{"formula": "CdCuO2", "sg": "I-42d", "xc": "GGA-PBEsol", "remark": "without LO-TO splitting", "highest optical phonon frequency at Γ [1/cm]": 455}
{"formula": "CaCu2Si2", "sg": "I4/mmm", "xc": "r²SCAN", "remark": "without LO-TO splitting", "highest optical phonon frequency at Γ [1/cm]": 394}
{"formula": "orthorhombic Fe3B", "sg": "Pnma", "xc": "r²SCAN", "remark": "without LO-TO splitting", "highest optical phonon frequency at Γ [1/cm]": 621}
{"formula": "AgTe2Y", "sg": "P212121", "xc": "r²SCAN", "remark": "without LO-TO splitting", "highest optical phonon frequency at Γ [1/cm]": 185}
{"formula": "AgCd2GaSe4", "sg": "Pmn21", "case": "keeping the AgCd2GaS4 lattice", "xc": "GGA-PBEsol", "remark": "without LO-TO splitting", "highest optical phonon frequency at Γ [1/cm]": 296}
{"formula": "Mo2NbPt", "sg": "P4/mmm", "xc": "PET-MAD-S 1.6 (machine-learned potential)", "remark": "without LO-TO splitting", "highest optical phonon frequency at Γ [1/cm]": 236}
{"formula": "AgTaO3", "sg": "R-3c", "xc": "r2SCANh", "remark": "without LO-TO splitting", "highest optical phonon frequency at Γ [1/cm]": 945}
{"formula": "HfIr6Sc4Ti", "sg": "C2/m", "case": "biaxial ε∥ = -0.5%, (100) plane", "xc": "PET-OMat-S (machine-learned potential)", "remark": "without LO-TO splitting", "highest optical phonon frequency at Γ [1/cm]": 283}
{"formula": "CsKNa2Se2", "sg": "P4mm", "xc": "PET-OMAD-S+D3(BJ) (machine-learned potential)", "remark": "without LO-TO splitting", "highest optical phonon frequency at Γ [1/cm]": 211}
{"formula": "Cu4Ni3Ru", "sg": "P-4m2", "xc": "PET-OMat-S (machine-learned potential)", "remark": "without LO-TO splitting", "highest optical phonon frequency at Γ [1/cm]": 264}
{"formula": "Cl3La3O6W", "sg": "P63/m", "xc": "r²SCAN", "remark": "without LO-TO splitting", "highest optical phonon frequency at Γ [1/cm]": 776, "observed": "highest zone-centre phonon = 777 cm⁻¹ (Raman)"}
{"formula": "Ir2MgSn2", "sg": "P4/nmm", "xc": "GGA-PBEsol", "remark": "without LO-TO splitting", "highest optical phonon frequency at Γ [1/cm]": 246}
{"formula": "AsFO4Sn", "sg": "Pnma", "xc": "r²SCAN", "remark": "without LO-TO splitting", "highest optical phonon frequency at Γ [1/cm]": 974}
{"formula": "Hf2N2Te", "sg": "P63/mmc", "xc": "PET-OMAD-S (machine-learned potential)", "remark": "without LO-TO splitting", "highest optical phonon frequency at Γ [1/cm]": 566}
{"formula": "AlBiGaIn2P3", "sg": "Cm", "xc": "GGA-PBEsol", "remark": "without LO-TO splitting", "highest optical phonon frequency at Γ [1/cm]": 378}
{"formula": "CuRuTa", "sg": "I4mm", "xc": "GGA-PBEsol", "remark": "without LO-TO splitting", "highest optical phonon frequency at Γ [1/cm]": 238}
{"formula": "Gd3NOSe2", "sg": "C2/m", "xc": "r²SCAN", "remark": "without LO-TO splitting", "highest optical phonon frequency at Γ [1/cm]": 586}
{"formula": "Ca2SF2", "sg": "P-3m1", "xc": "PET-OMat-S (machine-learned potential)", "remark": "without LO-TO splitting", "highest optical phonon frequency at Γ [1/cm]": 318}
{"formula": "AgGa2Sc3", "sg": "P4/mmm", "xc": "PET-OMAD-S (machine-learned potential)", "remark": "without LO-TO splitting", "highest optical phonon frequency at Γ [1/cm]": 216}
{"formula": "C4MoSi2W", "sg": "P3m1", "case": "under uniaxial strain of +2% in the [0001] direction", "xc": "PET-OMat-S (machine-learned potential)", "remark": "without LO-TO splitting", "highest optical phonon frequency at Γ [1/cm]": 773}
{"formula": "Sr3BiN", "sg": "Pm-3m", "xc": "r2SCAN+rVV10", "remark": "without LO-TO splitting", "highest optical phonon frequency at Γ [1/cm]": 242}
{"formula": "C4S6", "sg": "P21/c", "xc": "SevenNet-0+D3(BJ) (machine-learned potential)", "remark": "without LO-TO splitting", "highest optical phonon frequency at Γ [1/cm]": 1526}
{"formula": "PbCdZn2Se4", "sg": "P3m1", "xc": "MACE-MPA-0 (machine-learned potential)", "remark": "without LO-TO splitting", "highest optical phonon frequency at Γ [1/cm]": 197}
{"formula": "AlAuPd2", "sg": "P4/mmm", "xc": "GGA-PBEsol", "remark": "without LO-TO splitting", "highest optical phonon frequency at Γ [1/cm]": 326}
{"formula": "Zn2AlCr3Se8", "sg": "R-3m", "xc": "r²SCAN", "remark": "without LO-TO splitting", "highest optical phonon frequency at Γ [1/cm]": 333}
{"formula": "SnS2", "sg": "Fd-3m", "xc": "rVV10", "remark": "without LO-TO splitting", "highest optical phonon frequency at Γ [1/cm]": 297, "observed": "SnS2 (P-3m1): highest zone-centre phonon = 339 cm⁻¹ (single crystal, room-temperature far-infrared reflectivity)"}
{"formula": "ZnS (zinc sulphide)", "sg": "P3m1", "case": "biaxial ε∥ = -0.5%, (10-10) plane", "xc": "r²SCAN", "remark": "without LO-TO splitting", "highest optical phonon frequency at Γ [1/cm]": 345, "observed": "unstrained ZnS (F-43m): highest zone-centre phonon = 277 cm⁻¹ (Raman scattering at room temperature)"}
{"formula": "BaS2 (barium disulfide)", "sg": "Immm", "xc": "GGA-PBEsol", "remark": "without LO-TO splitting", "highest optical phonon frequency at Γ [1/cm]": 469, "observed": "BaS2 (C2/c): highest zone-centre phonon = 474 cm⁻¹ (nanostructure, Raman)"}
{"formula": "BaF6Th", "sg": "Fm-3m", "xc": "r2SCAN+D3(BJ)", "remark": "without LO-TO splitting", "highest optical phonon frequency at Γ [1/cm]": 551}
{"formula": "CaGa2S2Se2", "sg": "Cccm", "xc": "r²SCAN", "remark": "without LO-TO splitting", "highest optical phonon frequency at Γ [1/cm]": 381}
{"formula": "Ba2O3Zn", "sg": "C2/c", "xc": "r2SCANh", "remark": "without LO-TO splitting", "highest optical phonon frequency at Γ [1/cm]": 620}
{"formula": "Hg3H2As2O8", "sg": "C2/c", "xc": "r2SCAN+rVV10", "remark": "without LO-TO splitting", "highest optical phonon frequency at Γ [1/cm]": 2618}